Task: estimate the HSE06 result for PbLuCuS₃ (P2₁/m, no. 11).
Answer: calculated least direct gap 2.33 eV

Q: What does HSE06 give for Ba₂HfS₄ (I4/mmm, no. 139)?
A: The calculated least direct gap is 1.81 eV, the density is 5.01 g/cm³ and the energy above competing phases is 2 meV/atom.

Measurements on LiAsSe2 (Cc) find a band gap of 1.11 eV (powder).
Q: What does HSE06 give for LiAsSe2 (Cc)?
A: The calculated least direct gap is 1.23 eV.

Q: What does HSE06 give for Tl2PbMgTe4 (I-42m)?
A: The calculated least direct gap is 0.61 eV, the density is 7.05 g/cm³ and the energy above competing phases is 91 meV/atom.